Crystal & Symmetry & Case & Theory & Volume [Å³ per atom] & expt. \\
\hline
Ag1 Cl1 O4 Pb4 & P4/n & - & r²SCAN+rVV10 & 20.8 & volume 21.02 Å³/atom (diffraction) \\
Ge1 Ni2 Pt1 Sc4 & R$\bar{3}$m & - & DFT (r2SCAN) & 16.9 & - \\
B5 C1 Si4 Ti10 & Pm & - & PET-MAD-S 1.6 (machine-learned potential) & 13.2 & - \\
apatite-type Ba$_5$Mn$_3$O$_{12}$F & - & - & r²SCAN+U & 17.5 & - \\
As1 Ru3 & Pm$\bar{3}$n & - & DFT (r2SCAN) & 14.2 & - \\
Au1 Li2 Sb1 & F$\bar{4}$3m & +1.5% uniaxial strain along [110] & SevenNet-l3i5 (machine-learned potential) & 18.2 & unstrained Au1 Li2 Sb1 (F-43m): volume 16.71 Å³/atom (diffraction) \\
Co1 Mn2 Po3 & P6$_3$/mcm & - & DFT (r2SCAN) & 24.8 & - \\
Al1 N2 Y3 & P6$_3$/mmc & - & DFT (r2SCAN) & 18.4 & - \\